Computed values

[OFR2] MnP-type NiSi, +3.6% shear strain between [001] and [100]: density of states within about 0.2 eV of the Fermi level = 0.276 states/eV per atom, energy relative to the unstrained cell = 6.948 meV/atom, shear stress = 5.173 GPa
[optB86b-vdW] NiBeZn₂S₄ [I-42m]: density of states within about 0.2 eV of the Fermi level = 0.443 states/eV per atom, spin polarisation near the Fermi level = -78.74 %, largest spin moment on one atom = 1.200 μB
[MS2] PbGe₄Si [P3m1]: density of states within about 0.2 eV of the Fermi level = 0.113 states/eV per atom
[PBEsol] ZrRh₂Zn [Fm-3m], on the lattice of TiRh2Zn: density of states within about 0.2 eV of the Fermi level = 0.190 states/eV per atom, mean Fermi velocity = 5.345 10⁵ m/s, Drude plasma energy (mean over directions) = 3.312 eV, resistivity times mean free path, ρλ (mean over directions) = 27.56 10⁻¹⁶ Ω m²
[HSE06] L10 FeAu: density of states within about 0.2 eV of the Fermi level = 0.356 states/eV per atom, spin polarisation near the Fermi level = -36.21 %, largest spin moment on one atom = 3.336 μB [experiment: FeAu (P4/mmm): ordered moment 2.5 μB (film, for Fe)]
[PBEsol] Co3FeAl4 [P4/mmm]: density of states within about 0.2 eV of the Fermi level = 0.522 states/eV per atom, spin polarisation near the Fermi level = -33.18 %, largest spin moment on one atom = 0.341 μB
[BLYP] W₄Mo [Fmmm]: density of states within about 0.2 eV of the Fermi level = 0.536 states/eV per atom
[r²SCAN] BaLaAl₂Ge₂ [P-3m1]: density of states within about 0.2 eV of the Fermi level = 0.401 states/eV per atom, Drude plasma energy (mean over directions) = 3.124 eV, Drude plasma energy (in the basal plane) = 3.419 eV, Drude plasma energy (along c) = 2.429 eV, resistivity times mean free path, ρλ (mean over directions) = 26.44 10⁻¹⁶ Ω m², resistivity times mean free path, ρλ (in the basal plane) = 22.10 10⁻¹⁶ Ω m²
[r2SCAN-L] MoPt₅ [P-62m]: density of states within about 0.2 eV of the Fermi level = 1.214 states/eV per atom
[r²SCAN] LuRu3B2 [P6/mmm]: density of states within about 0.2 eV of the Fermi level = 0.596 states/eV per atom, Drude plasma energy (mean over directions) = 4.551 eV, Drude plasma energy (in the basal plane) = 3.888 eV, Drude plasma energy (along c) = 5.648 eV, resistivity times mean free path, ρλ (mean over directions) = 10.96 10⁻¹⁶ Ω m², resistivity times mean free path, ρλ (in the basal plane) = 12.92 10⁻¹⁶ Ω m²
[r²SCAN] IrCuAl₂ [Cmme], -2.4% uniaxial strain along [010], other dimensions held: density of states within about 0.2 eV of the Fermi level = 0.078 states/eV per atom, energy relative to the unstrained cell = 9.004 meV/atom, uniaxial stress, positive in tension = -9.275 GPa
[PBEsol] InScO₂ [R-3m]: density of states within about 0.2 eV of the Fermi level = 0.254 states/eV per atom, mean Fermi velocity = 3.996 10⁵ m/s
[BLYP] Hf₂ZrVN₄ [Pmm2]: density of states within about 0.2 eV of the Fermi level = 0.467 states/eV per atom
[PBEsol] LaFeGa5 [P4/mmm] (remark: not the ground state; doubtful): density of states within about 0.2 eV of the Fermi level = 0.486 states/eV per atom
[LDA] ZrNi2Ge3 [I4/mmm], (001) surface, 11.9 Å film: density of states within about 0.2 eV of the Fermi level = 0.655 states/eV per atom
[r²SCAN] Co₂Pt₇ [P-31m]: density of states within about 0.2 eV of the Fermi level = 0.792 states/eV per atom, spin polarisation near the Fermi level = -26.41 %, largest spin moment on one atom = 2.206 μB
[r²SCAN] ZrNi8 [I4/mmm]: density of states within about 0.2 eV of the Fermi level = 0.976 states/eV per atom, spin polarisation near the Fermi level = -68.32 %, largest spin moment on one atom = 0.505 μB
[rev-vdW-DF2] Hf₂Ge [I4/mcm], +1.5% uniaxial strain along [100] (remark: doubtful): density of states within about 0.2 eV of the Fermi level = 0.380 states/eV per atom
[revTPSS] TiPd [P4/nmm] (remark: doubtful: the average over energy may be far from the value at the Fermi level itself, and can even change the other way): density of states within about 0.2 eV of the Fermi level = 1.052 states/eV per atom
[optB88-vdW] SrCaIr4Ge4 [Cmmm], +0.5% biaxial strain in the (001) plane: density of states within about 0.2 eV of the Fermi level = 0.279 states/eV per atom, energy relative to the unstrained cell = 0.650 meV/atom, mean in-plane stress, positive in tension = 1.103 GPa
[SCAN] NiPtCuAl₅ [P4mm]: density of states within about 0.2 eV of the Fermi level = 0.323 states/eV per atom
[SCAN] MgTa₂B₆ [P6/mmm]: density of states within about 0.2 eV of the Fermi level = 0.146 states/eV per atom
[PBEsol] Zr₂TaSiC₄ [P3m1], +1.5% biaxial strain in the (11-20) plane: density of states within about 0.2 eV of the Fermi level = 0.394 states/eV per atom, energy relative to the unstrained cell = 5.929 meV/atom, mean in-plane stress, positive in tension = 4.500 GPa
[r2SCAN+rVV10] Sc₃N [R-3c]: density of states within about 0.2 eV of the Fermi level = 1.161 states/eV per atom
[HISS+SOC] BaRh₂B₂(101) [I4/mmm], 3.7 Å film (remark: doubtful): density of states within about 0.2 eV of the Fermi level = 0.509 states/eV per atom
[HSE06] Y₂SiS [R-3m]: density of states within about 0.2 eV of the Fermi level = 0.183 states/eV per atom, mean Fermi velocity = 5.555 10⁵ m/s, shear modulus (Hill average) = 46.33 GPa, Young's modulus (Hill average) = 114.7 GPa, elastic constant C11 = 122.4 GPa, elastic constant C12 = 44.61 GPa
[LDA] Ta₂NbSiC₄ [P3m1]: density of states within about 0.2 eV of the Fermi level = 0.480 states/eV per atom
[r²SCAN] Hf2GaN [P63/mmc]: density of states within about 0.2 eV of the Fermi level = 0.288 states/eV per atom
[r2SCAN+SOC] MgMoF₆ [Fm-3m]: density of states within about 0.2 eV of the Fermi level = 0.745 states/eV per atom, largest spin moment on one atom = 1.738 μB, largest orbital moment on one atom, in size = 0.326 μB
[optB88-vdW] Hf3Te2 [I4/mmm], +0.75% biaxial strain in the (001) plane: density of states within about 0.2 eV of the Fermi level = 0.574 states/eV per atom, energy relative to the unstrained cell = 1.817 meV/atom, mean in-plane stress, positive in tension = 1.509 GPa
[GAM] Mo4N3 [I4/mmm]: density of states within about 0.2 eV of the Fermi level = 0.960 states/eV per atom
[OFR2] α-WB [I41/amd]: density of states within about 0.2 eV of the Fermi level = 0.295 states/eV per atom